r2SCAN+D4 predicts that YCBr (C2/m) has a calculated E_g of 0.00 eV. Experiment gives YCBr (C2/m) a band gap of 0 eV (a metal, no gap). the learned potential PET-OMATPES, at its own relaxed structure and not DFT's predicts that MnGe2F6 (P42/m) has a MLIP-relaxed volume of 21.30 Å3/atom, an E_form (relaxed and evaluated with an ML potential) of -2.417 eV per atom and an E_hull (ML potential only, no DFT relaxation) of -51 meV/atom. r²SCAN gives PtCu2Zn (P4/mmm) a ΔE_f of -0.33 eV per atom. r²SCAN predicts that Li2AlB4 (R-3m) has a ρ_calc of 1.92 g cm⁻³, a formation energy ΔE_cp relative to the most competing phases of 56 meV/atom, an E_coh per atom of 4.69 eV per atom and a DOS at E_F of 0.17 per eV per atom. GGA-PBEsol predicts that In2BPSb2 (I-4m2) (remark: doubtful) has an average DOS within approximately ±0.2 eV of the Fermi level of 0.096 states/eV per atom. r2SCAN+rVV10 gives BaRhH2 (P4/mmm) a transport spin polarization (negative if minority spins dominate) of 0.0 %, an RMS Fermi velocity v_F,rms of 8.03 10⁵ m/s, a minimum plasma energy ħω_p over all directions of 2.37 eV, a ρλ of 15.7 10⁻¹⁶ Ω m², a ρ × λ (best axis) of 11.3 10⁻¹⁶ Ω m² and a resistivity–mean free path product along the least favorable axis of 67.8 10⁻¹⁶ Ω m². r²SCAN gives the (1 1 0) surface plane of URe3C (Pm-3m) a vacuum work function of 4.42 eV. r²SCAN predicts that RuIr (P4/mmm) has an average DOS within approximately ±0.2 eV of the Fermi level of 0.868 states/eV per atom, a ⟨v_F⟩ of 7.129 10⁵ m/s, a free-carrier plasma energy averaged over all directions of 10.10 eV, a Drude ħω_p (ab-plane component) of 10.14 eV, a Drude plasma energy ħω_p along the c axis of 10.01 eV and a direction-averaged ρλ of 3.953 10⁻¹⁶ Ω m². PBEsol predicts that SiO2: α-quartz with 1 F, 2 Ge and 2 O added, and 2 Si removed, in charge state −1, structure 92a6ec has an E − E_start of -2.56 eV. GGA-PBE predicts that L10 NiCu (P4/mmm) has a ⟨v_F⟩ of 2.879 10⁵ m/s. GGA-PBEsol gives ε-titanium dihydride (remark: without LO-TO splitting) an ω_max(Γ) of 1374 cm⁻¹. GGA-PBE gives zinc-blende cadmium(II) telluride (F-43m) a volume per atom of 36.1 Å3/atom. Measurements on it find a volume of 34.01 Å³/atom (diffraction). HSE predicts that LuOCl (P4/nmm) has a ΔE_f of -3.14 eV per atom. When LuOCl (R-3m) is measured, the formation enthalpy is -976.9 kJ/mol (powder, average of published experimental values). r2SCAN+rVV10 predicts that Pt2TeCl2 (Ibam) (remark: without LO-TO splitting) has an ω_max(Γ) of 319 cm⁻¹. PW91 predicts that IrPtSi2 (P21/m) has a ΔE_f of -0.70 eV per atom. rVV10 gives a 2D form of Bi2Te2S (remark: doubtful: it includes the strain energy of another functional's geometry) a ΔE_f of -0.24 eV per atom.